Zr6ZnIn [Pm-3]
functional: DFT (r2SCAN)
R(450 nm): 63 %
R(550 nm): 62 %
R(633 nm): 66 %
R(650 nm): 64 %

L10 PtFe
functional: r2SCAN+rVV10
remark: not the ground state
net magnetization: 0.00 μB/atom
experiment: net moment = 1.7 μB/atom

Zn2InSbN4 [I-4]
functional: hybrid DFT (HSE06)
calculated energy gap: 1.22 eV

MnFe3B4 [Pm], neutral boron vacancy, site 1a at 0.77 0 0.64, B-rich
functional: DFT (r2SCAN)
unrelaxed E_form: 0.92 eV
change in net magnetisation: -0.2 Bohr magnetons

Mg2Zr3Ag2 [Cmmm]
functional: DFT (r2SCAN)
unscreened Drude plasma frequency ħω_p: 3.72 eV
unscreened plasma energy (minimum over polarisation directions): 2.61 eV
lowest volume plasmon energy Ep: 12.12 eV
localised surface plasmon Q factor (−ε1/ε2) for 633 nm light: 0.64
solar-weighted absorptance of an optically thick sample: 31 %
VLT (10 nm film): 21 %

IrGe4 [Ccce]
functional: DFT (r2SCAN)
R(450 nm): 51 %
R(550 nm): 51 %
R(633 nm): 53 %
R(650 nm): 54 %

BaSrZnP2 [Cmc21]
functional: hybrid DFT (HSE06)
volume per atom: 26.9 Å³/atom

Y2Mo0.75Ti1.25O7 [I4_1/a], random substitutional alloy
functional: r2SCAN+U
volume per atom: 12.0 Å³/atom

TlUCl4 [C2/c]
functional: r2SCAN+U
m*_DOS (electrons): 3.0 m0
conduction band effective density of states Nc at 300 K: 1.3e+20 cm⁻³
separation between the lowest conduction band and the next one of the same spin: 1.30 eV
energy of the opposite-spin conduction band minimum above the CBM: 1.12 eV
effective mass of holes: 0.50 m0
effective hole mass for density of states calculations: 2.0 m0

LaMn2Ge2 [I4/mmm]
functional: DFT (r2SCAN)
⟨V_Bader⟩(La): 22.4 Å³
⟨V_Bader⟩(Mn): 14.7 Å³
⟨V_Bader⟩(Ge): 23.5 Å³

Na3I2Br [Immm]
functional: r2SCAN+rVV10
principal component of the electric field gradient at the iodine site: -1.95 ×10²¹ V/m²
electric field gradient asymmetry η at the iodine nucleus: 0.56
I NQCC (absolute value): 32.5 MHz
highest ν_NQR(I): 9.25 MHz
principal component of the electric field gradient at the bromine site: 2.23 ×10²¹ V/m²
electric field gradient asymmetry η at the bromine nucleus: 0.42

Zn5S4Te [P3m1]
functional: DFT (PBEsol)
volume per atom: 20.8 Å³/atom

Ba2ZnWO6 [Fm-3m], (100)-oriented surface, terminated by a half layer of Ba, with O beneath
functional: DFT (r2SCAN)
surface formation energy: 1.15 J/m2

KCdPuCl6 [P-31c]
functional: r2SCAN+U
mean Bader effective charge QB of K: 0.89 e
mean Bader effective charge QB of Cd: 1.24 e
mean Bader effective charge QB of Pu: 2.08 e
mean Bader effective charge QB of Cl: -0.70 e

Sc2(SeO3)(SeO4)(TeO3) [P2_1/c]
functional: DFT (r2SCAN)
energy above the ground-state hull: 21 meV per atom
E_coh per atom: 4.81 eV per atom
density ρ: 4.00 g/cc
E_form (SOC): -1.887 eV per atom

C8H4K2O4 [P21/c]
functional: r2SCAN+rVV10
energy above the ground-state hull: 122 meV per atom
E_coh per atom: 5.43 eV per atom
density ρ: 1.91 g/cc

SrZnCl4 [I4_1/a], p-type transport
functional: HSE06 + spin-orbit coupling
thermoelectric power (TEP) at 600 K with doping of 1e+18 per cubic centimetre: 773 μV K⁻¹
thermoelectric power (TEP) at 600 K with doping of 1e+19 per cubic centimetre: 574 μV K⁻¹
thermoelectric power (TEP) at 600 K with doping of 1e+20 per cubic centimetre: 377 μV K⁻¹
thermoelectric power (TEP) at 600 K with doping of 1e+21 per cubic centimetre: 184 μV K⁻¹

Na5Mg10In4GaTe20 [P2_1]
functional: r2SCAN+rVV10
formation enthalpy: -0.85 eV per atom

Lu2CAt2 [P-3m1], sheet, 2 layers
functional: r2SCAN+D3(BJ)
cleaving energy: 0.33 J/m2

Ba2Au12Al7 [P-6]
functional: DFT (r2SCAN)
volume per atom: 19.4 Å³/atom

ZnFe2V3O11 [P-1]
functional: r2SCAN+U
formation enthalpy: -2.10 eV per atom

Ba6TeSe3S2 [C2/m], p-type transport
functional: r2SCAN + spin-orbit coupling
(PF/τ)_max (300 K): 4.8 ×10¹⁰ W/(m K² s)
(PF/τ)_max (600 K): 11 ×10¹⁰ W/(m K² s)
(PF/τ)_max (900 K): 19 ×10¹⁰ W/(m K² s)

SbTeBr [P3m1]
functional: r2SCAN+rVV10
minimum antimony–tellurium bond distance d_min: 2.96 Å
minimum antimony–bromine bond distance d_min: 3.05 Å

Y4Pd3Ge [Pmm2]
functional: DFT (r2SCAN)
volume-specific absorption cross-section σ_abs/V of a small sphere in H₂O (400–700 nm): 22 μm²/μm³
volume-specific absorption cross-section σ_abs/V of a small sphere in H₂O (700–1350 nm): 6.2 μm²/μm³

CuGaCOCl4 [P-1], p-type transport
functional: r2SCAN + spin-orbit coupling
remark: The holes are so heavy that they may hop rather than move in bands, which the calculation assumes
thermoelectric power (TEP) at 600 K with doping of 1e+18 per cubic centimetre: 806 μV K⁻¹
thermoelectric power (TEP) at 600 K with doping of 1e+19 per cubic centimetre: 608 μV K⁻¹
thermoelectric power (TEP) at 600 K with doping of 1e+20 per cubic centimetre: 409 μV K⁻¹
thermoelectric power (TEP) at 600 K with doping of 1e+21 per cubic centimetre: 209 μV K⁻¹

BaB2O3(OH)2 [P2/c]
functional: DFT (r2SCAN)
K/μ: 2.12
longitudinal wave speed cL: 6.10 km/s
transverse sound velocity: 3.28 km/s
average acoustic velocity: 3.66 km/s
T_Debye: 508 K
minimum lattice contribution to the thermal conductivity: 1.5 W/(m K)

ReBrCl3 [C2/m]
functional: r2SCAN+rVV10
ΔE to next VB (same spin): 0.00 eV

BaMoON2 [C222_1], CB electrons
functional: r2SCAN + spin-orbit coupling
remark: The undoped crystal's own electrons and holes change the coefficient by 10 μV/K or more up to 10¹⁸ per cm³ at 900 K, and the second set's often at heavier doping and lower temperature too. Those values hang on the gap, and on giving electrons and holes the same relaxation time. r2SCAN usually makes a gap too narrow. HSE06 gives these bands a gap of 1.85 eV
(PF/τ)_max (300 K): 5.6 ×10¹⁰ W/(m K² s)
(PF/τ)_max (600 K): 13 ×10¹⁰ W/(m K² s)
(PF/τ)_max (900 K): 22 ×10¹⁰ W/(m K² s)

NbBr4 [C2/m]
functional: r2SCAN + spin-orbit coupling
valence-band spin splitting Δv: 0.00 meV
spin-splitting parameter α of the valence band: 0.00 eV Å
spin-splitting energy ΔE (CB): 0.00 meV
k-linear conduction-band spin-splitting coefficient: 0.00 eV Å

C12O12Ru4S4 [I-43m], at 3 GPa
functional: r2SCAN+rVV10
volume per atom: 13.9 Å³/atom

ZnRuO4 [P2/c]
functional: r2SCAN with the gap of HSE06, with independent particles
film k at 193 nm: 1.19
refractive index n of the film at 193 nm: 2.18
thickness giving an optical density (OD) of 3 at a wavelength of 193 nm: 88 nm

β-MnSe
functional: DFT (r2SCAN)
calculated smallest valence-to-conduction band separation at the same k-point: 2.24 eV
experiment: MnSe (F-43m): band gap = 3.4 eV (film)